DFT results

Within r²SCAN, Al2 C1 N1 Ti4 (P3̄m1) is found to have an elastic shear modulus of 122 GPa and a tensile modulus of 290 GPa. Experiment gives Ti2AlC0.5N0.5 (alloy, P63/mmc) a shear modulus of 123 GPa (300 K, resonant ultrasound spectroscopy) and a Young's modulus of 290 GPa (300 K, resonant ultrasound spectroscopy). Within SevenNet-l3i5 (machine-learned potential), Sr2PdSe3 (Immm) is found to have an arithmetic mean of the Voigt and Reuss shear moduli of 19.88 GPa, a Hill Young's modulus EH of 52.05 GPa, a polycrystalline Poisson's ratio ν (Hill average) of 0.309, a polycrystalline longitudinal sound velocity of 3.742 km s⁻¹, an aggregate shear-wave velocity VS of 1.967 km s⁻¹ and a Debye characteristic temperature from elastic data of 215.8 K. Within r²SCAN+rVV10, Cs2 S3 (Cmc2₁) is found to have an E_f of -1.02 eV/atom. KSn (C2/c) was studied in r²SCAN, where its mass density equals 3.29 g/cm3, its decomposition energy ΔEd (compound minus competing phases) equals -148 meV/atom and its cohesive energy (E_coh) equals 2.43 eV/atom. Within PBE+U, F6 Mn2 Ni1 (R3) is found to have a volume of 14.4 Å³/atom. Within r²SCAN, B2 C5 Os3 W5 (R3m) is found to have an E_f of -0.11 eV/atom. Co1 Cu2 Pt2 Ru1 Ti2 (Pmmm) (1/1 SL) was studied in optB86b-vdW, where its maximum atom-resolved spin moment equals 0.000 μ_B. Within r²SCAN+U, K8Ni2Mo3O16 (C2) is found to have a calculated smallest direct band-gap energy Eg,dir of 2.04 eV. Within r²SCAN+U, perovskite TlCrO₃ is found to have an electron density-of-states effective mass of 0.37 m_e, a minimum interband spacing to the next-higher band over near-edge electron states of 1.80 eV, an electron effective mass in the lightest direction of 0.35 m_e, an effective electron mass mn* in the direction of largest mass of 0.39 m_e, an energy separation to the next conduction band at the CBM of 1.92 eV and a hole DOS mass of 3.14 m_e. C1 Mg2 N4 V3 (R3̄m) was studied in r²SCAN, where its mass density equals 4.91 g/cm3, its decomposition energy ΔEd (compound minus competing phases) equals 42 meV/atom, its cohesive energy (E_coh) equals 5.47 eV/atom and its total density of states (TDOS) at EF equals 0.31 per eV per atom. Within GGA-PBEsol, Pt1 Ru5 (R32) is found to have an elastic stiffness c33 of 670.8 GPa, an elastic stiffness c44 of 149.8 GPa, a directionally averaged bare plasma frequency of 5.884 eV, a Drude plasma frequency for light polarized in the basal plane of 5.468 eV, a ħω_p,c of 6.640 eV and a ρ0λ averaged over transport directions of 7.456 10⁻¹⁶ Ω m². Within r²SCAN, Ag3 As2 K3 (I4̄3m) is found to have a net magnetic moment μ of 0.00 μB/atom. Ba1 N2 (C2/c) (wavelength: 633, thickness: 10) was studied in r²SCAN+rVV10, where its CIELAB b* equals 20, its C* value in CIELAB colour space equals 21, its total solar absorptance of a smooth, flat surface equals 39 %, its daylight transmittance at a film thickness of 10 nm equals 90 %, its width of the photon-energy interval showing hyperbolic behaviour equals 1.20 eV and its reflectance difference between polarizations at 633 nm equals 85 points. Be1 Li1 P1 Si2 (P3m1) was studied in r²SCAN (remark: without LO-TO splitting), where its maximum zone-center phonon frequency (no LO-TO splitting) equals 580 cm^-1. Within PET-OMat-S+D3(BJ) (machine-learned potential), an ultrathin sheet of ordered BiSbSe₁.₅Te₁.₅ (Pm) (number of layers: 2) is found to have a cleaving energy of 0.37 J/m². zincblende GaAs was studied in PW91, where its calculated minimum direct band gap equals 0.323 eV. When it is measured, the band gap is 1.42 eV (zincblende, 298 K).